Calculated properties

DFT-PBEsol predicts that La2Pd2ZnHgGa4 [C222] has a volume of 20 Å³/atom.

DFT-r2SCAN predicts that BeGe2O5 [Pnnm, No. 58] has a calculated bandgap of 3.8 eV.

DFT-r2SCAN gives the (11-20) surface of NiAgCu2 [R-3m] (5.2 Å film) a net magnetization of 0.1 Bohr magnetons per atom.

HISS gives GaHf2C [R-3m, No. 166] (uniaxial [11-20] strain of -0.75%) a calculated bandgap of 0.0 eV.

PBEsol+D3(BJ) gives CsKLi4AsP [Pmm2] a formation enthalpy of -0.6 eV/atom.

PBEsol+DMFT gives CoTa [Cmcm, No. 63] a max. long-lived d moment (PM state) of 0.096 μ_B, a max. instantaneous d moment of 1.436 μ_B and a m*/m_band of 1.180.

DFT-r2SCAN gives GaRhTi6 [Amm2, No. 38] (remark: metallic, and in good metals electrons carry most of the heat) a ratio of bulk modulus to shear modulus of 3.28, a longitudinal sound velocity vL of 5.57 km/s, a transverse sound velocity of 2.59 km/s, a Debye sound velocity vD of 2.92 km/s, a θD of 343 K and a κL,min of 0.93 W m⁻¹ K⁻¹.

r2SCAN with HSE06 band edges gives N_O in cubic hafnium tungstate (12b site (0.04, 0.81, 0.82)) a ZPL of the conduction-band-to-defect transition (initial charge state 0) of 3.31 eV, a mean phonon energy Eph for capture of an electron by the 0 charge state of 69 meV and a luminescence band maximum for radiative capture of an electron by the defect with charge 0 of 2.34 eV.

r2SCAN+rVV10 predicts that In2CuAgTe4 [I-4, No. 82] (at a temperature of 300 K) has a lattice contribution to the thermal conductivity along a within one grain of size 100 nm of 1.6 W m⁻¹ K⁻¹, a κL along b in a single 100 nm grain of 1.6 W m⁻¹ K⁻¹ and a single-grain lattice thermal conductivity κl (c axis, 100 nm grain) of 1.4 W m⁻¹ K⁻¹.

DFT-r2SCAN gives the (001) surface of MgSnF4 [P-1] (ending in Sn over 2 F, from the bulk band edges) a surface electron affinity (EA) of 2.1 eV.

DD-r2SCANH gives CrSbF6 [R-3] (+1.5% shear strain between [1-100] and [0001]) (remark: doubtful: the k-points may have missed a band edge, or a crossing of bands) a calculated bandgap of 5.9 eV.

DFT-r2SCAN gives the Mössbauer hyperfine parameters of 99Ru in RuWV [P4/nmm, No. 129] a Ru isomer shift δ (vs. Ru metal) of -0.05 mm/s, an eQV_zz(Ru) of -0.09 mm/s, a Vzz at the Ru nucleus of -1.11 ×10²¹ V/m² and an electric field gradient asymmetry η at the ruthenium nucleus of 0.00.

r2SCAN+rVV10 predicts that C10H22Cl2CuN2 [C2] has an elastic constant C11 of 22.0 GPa, an elastic constant C12 of 8.6 GPa, an elastic constant C13 of 13.8 GPa, an elastic constant C22 of 42.7 GPa, an elastic constant C23 of 3.4 GPa and an elastic constant C33 of 29.3 GPa.

DFT-HSE06 predicts that v_Mg in CdMgSi2P4 [I-4, No. 82] (remark: further charges may be stable) has a (4+/3+) level relative to the valence band maximum of 0.35 eV, a (4+/3+) level's depth below the conduction band minimum of 1.76 eV, a (3+/0) level relative to the valence band maximum of 0.46 eV, a (3+/0) level's depth below the conduction band minimum of 1.65 eV, a (0/-) level relative to the valence band maximum of 0.60 eV and a (0/-) level's depth below the conduction band minimum of 1.51 eV.

DFT-r2SCAN gives W2Nb3Ta2 [C2/m, No. 12] a Ta 5d partial density of states at the Fermi level per eV per Ta atom of 0.94, a Nb 4d partial density of states at the Fermi level per eV per Nb atom of 0.94 and a W 5d partial density of states at the Fermi level per eV per W atom of 0.65.

DFT-HSE06 gives corundum-type manganese sesquioxide [R-3c, No. 167] a N(E) within ~0.2 eV of EF of 0.247 states/eV per atom, a near-EF spin polarization of 100 % and a maximum local spin moment of 3.770 μ_B. Experiment gives Mn2O3 (Pbca) an ordered moment of 3.5 μB (for Mn, 2 K, neutron powder diffraction).

r2SCAN+U predicts that ScMn2Sr3O9 [P-3m1, No. 164] has a calculated bandgap of 0.0 eV.

r2SCAN+rVV10 predicts that Y3AsTe3 [P6_3/m, No. 176] has an energy above the hull (EAH) of 125 meV atom⁻¹, a cohesive energy per atom of 4.97 eV/atom, a density of 4.72 g/cm³ and a ΔHf (incl. SOC) of -1.595 eV/atom.

DFT-r2SCAN predicts that Fe11Mo6C5 [C2/m, No. 12] has a formation enthalpy of 0.1 eV/atom.

r2SCAN + SOC predicts that electrons in RbNdTa2O7 [P4/mmm] has a maximum power factor divided by relaxation time at 300 K of 5.3 ×10¹⁰ W/(m K² s), a maximum power factor divided by relaxation time at 600 K of 13 ×10¹⁰ W/(m K² s) and a maximum power factor divided by relaxation time at 900 K of 23 ×10¹⁰ W/(m K² s).

DFT-r2SCAN predicts that ordered Ba0.5Ca1.5Au [C2/m, No. 12] has a formation enthalpy of -0.6 eV/atom.

Boltzmann equation in PBEsol gives AlGaTl2Te4 [I-42m, No. 121] (temperature: 300) an average phonon linewidth-to-frequency ratio at 300 K from the Boltzmann transport equation with PBEsol of 8.12 %.

r2SCAN+U predicts that NiCa2IO6 [P2_1/c, No. 14] has a Vzz at the Ca nucleus of -2.35 ×10²¹ V/m², an electric field gradient asymmetry η at the calcium nucleus of 0.26, an abs(CQ) for Ca of 2.31 MHz, a highest pure quadrupole resonance frequency of calcium of 0.492 MHz, a Vzz at the Ni nucleus of -0.62 ×10²¹ V/m² and an electric field gradient asymmetry η at the nickel nucleus of 0.53.

DFT-r2SCAN gives CaLaNiPd [Amm2] an imaginary part of the dielectric constant due to interband transitions at 3 eV of 11 and an imaginary part of the dielectric constant due to interband transitions at 5 eV of 4.8.

DFT-r2SCAN predicts that CaCu5-type Cu5Y [P6/mmm, No. 191] has a density of states at the Fermi energy of 0.47 per eV per atom.

DFT-HSE06 predicts that GaMnV [I4mm, No. 107] (uniaxial [001] strain of +1.5%) has a lowest zone-center optical phonon frequency (negative if imaginary) of 192.9 cm^-1.

HSE06 + SOC gives suredaite (SnPbS3) a Seebeck coefficient at zero doping and 900 K with 1/τ(E) ∝ DOS(E) of 198 μV K⁻¹.

r2SCAN+rVV10 gives rhombohedral Bi4Se3(0001) grown on monoclinic LaTaO4(001) a shortest nearest-neighbour distance across the interface of 2.97 Å and a dipole-induced potential shift at the interface of 0.41 eV.

DFT-r2SCAN predicts that Ti11Ba2O24 [P1, No. 1] has a ratio of bulk modulus to shear modulus of 2.46, a longitudinal sound velocity vL of 6.70 km/s, a transverse sound velocity of 3.44 km/s, a Debye sound velocity vD of 3.85 km/s, a θD of 499 K and a κL,min of 1.4 W m⁻¹ K⁻¹.

DFT-r2SCAN predicts that ScBi3Ba4O12 [Im-3m, No. 229] has a L* of 50, a CIELAB a* of -7, a colour coordinate b* of 9 and a CIELAB chroma C* of 11.

DFT-r2SCAN predicts that Pd5Ti2 [C2/c, No. 15] has a volume of 15 Å³/atom.

PBEsol+DMFT at 600 K with a fixed double counting, paramagnetic gives Fe3MnTi2 [R-3m, No. 166] (double counting: fixed, bands: pbesol, kelvin: 600) a DMFT gap in the paramagnetic phase of 0.0 eV, a DMFT mass renormalization of 2.02, a DMFT-calculated electronic heat capacity coefficient per f.u. of 42.3 mJ/(mol K²), a largest dynamically screened local magnetic moment along a single axis in the paramagnetic phase (DMFT) of 1.20 μ_B and a largest DMFT instantaneous local moment m_inst along the spin quantisation axis of 2.39 μ_B.